Simulation summary

compound  symmetry  case  functional  remark  result  experiment
wurtzite ZnO  P63mc, no. 186  defect pair of the hydrogen interstitial and a lithium atom occupying a zinc lattice site (H_i–Li_Zn)  PBE0  Li_Zn probably holds its hole too weakly here  pair binding energy (energy released on pairing) for (Li_Zn–H_i)⁰ from Li_Zn⁻ + H_i⁺ 1.16 eV  -
Na4Al3Ge3O12I  P-43n, no. 218  -  r²SCAN  -  atomic volume 16.8 Å3/atom  volume = 16.79 Å³/atom (diffraction)
Sr3As2  Pnma  -  r²SCAN+rVV10  -  √⟨u²⟩ per Cartesian component for Sr at 298 K 0.108 Å; √⟨u²⟩ per Cartesian component for As at 298 K 0.102 Å  -
BaOs2P2  I4/mmm, no. 139  -  r²SCAN  -  density of states at the Fermi level with spin-orbit coupling 0.35 per eV per atom  -